Computed values

| Compound | Symmetry | Case | Theory | Remark | Result | measured |
|---|---|---|---|---|---|---|
| P-43m Cu3TaTe4(110) on I-42d CuGaTe2(110) | - | - | r2SCAN+rVV10 | - | ideal work of separation 0.566 J/m²; minimum atom–atom distance between film and substrate 2.49 Å | - |
| orthorhombic PSbSr₃ | Pnma | - | r2SCAN+rVV10 | - | E(VB) − E(VB−1) 0.01 eV | - |
| orthorhombic O₃PtSr | Pnma | - | HSE06 hybrid DFT | - | theoretical energy gap 1.73 eV | - |
| triclinic C₁₀H₁₆N₆S | P1̄ | - | r2SCAN+rVV10 shifted to the HSE06 gap | - | photon energy hν at the 1 per micron onset of direct absorption 3.80 eV; theoretical excess of the optical onset over the energy gap 0.03 eV; photon energy hν at the 10 per micron onset of direct absorption 5.43 eV; direct-transition absorption coefficient α(589 nm) 0.00 per μm; η_max of an ideal 0.5 μm thick solar cell (direct transitions only) 0.3 % | - |
| tetragonal MnNiRh₁₄ | P4/mmm | - | r2SCAN meta-GGA | - | ΔE_f -0.04 eV per atom | - |
| cubic silver tantalate | Pm3̄m | - | DFT (PBEsol) | - | volume per atom 12.3 Å³/atom | AgTaO3 (R3c): volume 12.10 Å³/atom (diffraction) |
| amorphous Ge₃₄S₃₆Te₃₀ | - | - | r2SCAN with HSE06's shift | a learned potential made the glass | refractive index (1550 nm) 3.107 | - |
| SrZrPt2Zn2 | P-3m1 | - | r2SCAN meta-GGA | - | interband imaginary permittivity ε″ at 3 eV 14; interband imaginary permittivity ε″ at 5 eV 5.9 | - |
| monoclinic CeCl₈Na₂U | P2/m | - | HSE06 hybrid DFT | - | largest magnitude of the magnetisation integrated over one U-centred atomic sphere 2.69 μB; largest magnitude of the magnetisation integrated over one Ce-centred atomic sphere 0.98 μB | - |
| trigonal O₂SeSr₂TeZn₂ | P3m1 | - | r2SCAN shifted to the HSE06 gap with spin–orbit coupling | - | theoretical excess of the optical onset over the energy gap 1.43 eV; photon energy hν at the 10 per micron onset of direct absorption 3.83 eV; direct-transition absorption coefficient α(589 nm) 0.085 per μm; η_max of an ideal 0.5 μm thick solar cell (direct transitions only) 4.8 % | - |
| half-Heusler yttrium platinum antimonide | - | - | HSE06 hybrid DFT | - | theoretical energy gap 0.87 eV | band gap 0.16 eV (high-temperature resistivity) |
| In3Al2AsSb4 | R3m | -1.5% biaxial strain in the (0001) plane | r2SCAN+D4 | - | strain energy E_s 4.941 meV/atom; mean in-plane stress σ_∥ (positive = tensile) -1.735 GPa | - |
| tetragonal Rh₁₂SnTi₃ | P4/mmm | - | r2SCAN meta-GGA | - | Ti 3d PDOS at E_F (states/eV/Ti atom) 0.76; Rh 4d PDOS at E_F (states/eV/Rh atom) 0.72; Sn 5s PDOS at E_F (states/eV/Sn atom) 0.094; Sn 5p PDOS at E_F (states/eV/Sn atom) 0.22 | - |
| (210) orthorhombic CoGeV surface | Pnma | outermost layer Ge, subsurface V | r2SCAN meta-GGA | - | workfunction 4.78 eV | - |
| monoclinic SSeSn₂Te₂ | C2 | - | DFT (PBEsol) | - | isotropic aggregate V_S 1.296 km/s; θ_D from elastic constants 136.6 K | - |
| orthorhombic tin(II) oxide carbodiimide | Pccn | - | r2SCAN meta-GGA | - | electron mass parallel to the b-axis 0.36 m_e; electron effective mass m_e* along the a direction 0.48 m_e; effective electron mass in the c direction 0.99 m_e | - |
| monoclinic Cl₇Cs₂Nb₃O₅ | C2/c | T/K = 300 | r2SCAN+rVV10 | - | median speed of heat-carrying phonons along the highest-κ direction 2.0 km/s; τ_median of heat carriers along the axis of largest κ 0.69 ps | - |
| tetragonal Pt₄Sn₃Sr₂Zn | P4̄m2 | - | r2SCAN meta-GGA | - | ρλ along the worst axis 28.1 ×10⁻¹⁶ Ω m² | - |
| wurtzite zinc(II) selenide | - | In replacing Zn (In(Zn)) | DD-RSH-CAM | further charges may be stable | transition level ε(+/-) measured from the VBM 3.00 eV; transition level ε(+/-) measured down from the CBM 0.11 eV | - |
| amorphous La₀.₇₃Y₀.₁₈Al₀.₀₉O₁.₅ | - | - | r2SCAN+rVV10 | a learned potential made the glass | vibrational specific heat (harmonic, T = 100 K) 0.182 J/(g K); vibrational specific heat (harmonic, T = 150 K) 0.257 J/(g K); vibrational specific heat (harmonic, T = 200 K) 0.307 J/(g K); vibrational specific heat (harmonic, T = 250 K) 0.340 J/(g K); vibrational specific heat (harmonic, T = 300 K) 0.363 J/(g K); vibrational specific heat (harmonic, T = 400 K) 0.390 J/(g K) | - |
| CdZn4O5 | I4/mmm | - | r2SCAN meta-GGA | - | ΔE_f -1.42 eV per atom | - |
| rhombohedral Eu₂O₈SrV₂ | R3̄m | - | r2SCAN meta-GGA | - | magnetic moment per atom 1.08 μ_B/atom | - |
| tetragonal AlCaPdSi₂ | I4̄m2 | - | DFT-LDA | - | density of electronic states g(E) within roughly 0.2 eV on either side of the Fermi level 0.216 states/eV per atom | - |
| monoclinic FeO₆PuSr₂ | P2₁/c | - | r2SCAN+U | - | effective density of states for holes at T = 300 K 7.7e+19 cm^-3; ΔE to next VB (same spin) 0.01 eV; energy offset to the valence-band maximum of the other spin channel 1.32 eV | - |